DFT results

When Pt5LiAg2 in I4/mmm is calculated with PET-MAD-S 1.6 (machine-learned potential), the V/N is 15 Å³ per atom.
We ran rigid-ion Morse (force field) on Ba₃ZrTi₂O₉ in Amm2 (at 3 GPa) and found that its V/N is 13 Å³ per atom.
When L12 Pt₃Sn (-1% biaxial strain in the (001) plane) is calculated with DFT-PBEsol, the V/N is 16 Å³ per atom. Experimentally, unstrained Pt3Sn (Pm-3m) has a volume of 16.00 Å³/atom (diffraction).
We ran r2SCAN+rVV10 on Bi₄O₅S in Pca2₁ and found that its V/N is 17 Å³ per atom.